optB88-vdW predicts that the (010) surface plane of AlBN2 (space group Cm) (6.7 Å thick) has a computed band gap E_g of 2.1 eV.
GW (G₀W₀@r²SCAN) gives Ba2ZnTeO6 (space group R-3m) a computed band gap E_g of 4.4 eV. As measured, it has a band gap of 3.52 eV (12-layer polytype, powder, UV-visible absorption).
DFT-LDA gives TaMoN2 (space group Imm2) a computed band gap E_g of 0.0 eV.
r2SCAN meta-GGA gives LaLu2AcTe6 (space group Amm2) a computed band gap E_g of 0.4 eV.
HSE06 hybrid DFT gives Ca3Sc2Ti3O12 (space group R3) a computed band gap E_g of 4.5 eV.
r²SCAN+D4 predicts that GeI2 (space group Pmmn) has a computed band gap E_g of 1.4 eV. Measurements on GeI2 (P-3m1) find a band gap of 2.59 eV (optical measurement).
HSE03 predicts that rutile HfO2 (space group P42/mnm) (+3% uniaxial strain along [110]) has a computed band gap E_g of 5.2 eV. In experiments on unstrained HfO2 (phase not stated), the band gap is 5.93 eV.
HSE06@PBE gives ZnSiN2 (space group P3m1) (-1% uniaxial strain along [0001]) a computed band gap E_g of 2.3 eV.
HSE06 hybrid DFT predicts that indium oxychloride (space group Pmmn) has a computed band gap E_g of 3.8 eV.
DFT (PBEsol) gives the (110) surface plane of CoNiB2 (space group Amm2) (4.1 Å thick) (remark: doubtful: the gap is so narrow that the bands may be crossed or inverted) a computed band gap E_g of 0.0 eV.
GW (G₀W₀@PBE) gives 3C-SiC (space group F-43m) a computed band gap E_g of 2.2 eV. In the lab, it shows a band gap of 2.39 eV (3C, 298 K).
PBE0 predicts that sodium azide (space group P3_121) has a computed band gap E_g of 6.7 eV.
HSE06 hybrid DFT gives Cs2HgCdF6 (space group Fm-3m) a computed band gap E_g of 3.7 eV.
r²SCAN+U gives KCoCl3 (space group Pnma) a computed band gap E_g of 3.2 eV.
DFT-LDA predicts that Ti3MoW2Se12 (space group P-62m) has a computed band gap E_g of 0.0 eV.
DD-r²SCANH with spin-orbit coupling gives Ba2HfO4 (space group I4/mmm) a computed band gap E_g of 5.8 eV.
DD-RSH-CAM with spin-orbit coupling gives zinc(II) oxide a computed band gap E_g of 3.9 eV. As measured, it has a band gap of 3.37 eV (wurtzite, bulk).
PBE+D3(BJ) predicts that arsenic selenide (space group C2/m) has a computed band gap E_g of 0.5 eV. Measurements on As2Se3 (phase not stated) find an optical gap of 1.78 eV (single crystal, 298 K, photon energy where absorption coefficient is 100 cm-1).
GLLB-SC predicts that GaAl2N3 (space group P-3m1) has a computed band gap E_g of 5.0 eV. Experiment gives GaAl2N3 (alloy, P63mc) a band gap of 4.87 eV (film, optical transmittance and reflectance).
HSE06 hybrid DFT gives ScAlGaN3 (space group P3m1) a computed band gap E_g of 2.6 eV.
r2SCAN meta-GGA predicts that Hf9Se (space group P-6m2) has a computed band gap E_g of 0.0 eV.
GLLB-SC gives Sc2AlGaO6 (space group R3) (+1.2% (0001) biaxial strain) a computed band gap E_g of 7.4 eV.
r2SCAN meta-GGA predicts that Li8Bi2O7 (space group Cm) has a computed band gap E_g of 3.2 eV.
GLLB-SC predicts that MgO (space group Fm-3m) has a computed band gap E_g of 8.0 eV. Experiment gives it a band gap of 7.8 eV (direct).
r2SCAN meta-GGA gives CsRb2LuF6 (space group Fm-3m) a computed band gap E_g of 5.0 eV.
r2SCAN meta-GGA gives KZnGe (space group P6_3/mmc) a computed band gap E_g of 0.0 eV.
WC predicts that vanadium(V) oxide (space group I4/mmm) has a computed band gap E_g of 0.0 eV. Experimentally, V2O5 (Pmmn) has a band gap of 2.06 eV (powder, diffuse reflectance).
GW (G₀W₀@PBE) predicts that NaCl-type calcium telluride (+2% (001) biaxial strain, out-of-plane dimension fixed) has a computed band gap E_g of 2.9 eV. Experimentally, unstrained CaTe (Fm-3m) has an optical gap of 4.1 eV.
DFT (PBE) predicts that NbMoN (space group P4/nmm) has a computed band gap E_g of 0.0 eV.
revPBE predicts that tetragonal perovskite BTO (-3% (100) biaxial strain) has a computed band gap E_g of 1.9 eV. In experiments on unstrained BaTiO3 (P4mm), the band gap is 3.05 eV (approximate value).
HSE06 hybrid DFT predicts that Ba2SnTe3 (space group P-3m1) has a computed band gap E_g of 1.9 eV.
r2SCAN meta-GGA gives ZrSnTe (space group P4/nmm) a computed band gap E_g of 0.0 eV.